DFT results

Formula  Symmetry  Method  Formation energy per atom [eV/atom]  experiment
Ca3S2Cl2  C2/m  r2SCAN+rVV10  -2.56  -
CsCl-type ScPt  -  revPBE+D3  -1.24  formation enthalpy = -209.6 kJ/mol
BaZrIrAl  F-43m  DFT-PBEsol  -0.01  -
RbNaAgF₆  C2  DFT-r2SCAN  -1.95  -
InAl3PAs3  R3m  DFT-HSE06  -0.56  -
LiBiGe₃Te₅  R3m  r2SCAN+rVV10  -0.25  -
KFe₂Cl₆  P-1  r2SCAN+U+rVV10  -1.34  -
Na2TeI6  P312  r2SCAN+rVV10  -0.70  -
Cu₅NiCl₁₂  C2/m  r2SCAN+U+rVV10  -0.79  -
CuFe₈Pt  Cmmm  PET-OMat-S (machine-learned potential)  0.00  -
Cr₄Ni₁₅Ga  P4/mmm  DFT-r2SCAN  -0.04  -
Ag₂Zn₂In₂TeSe₅  P1  DFT-PBEsol  -0.42  -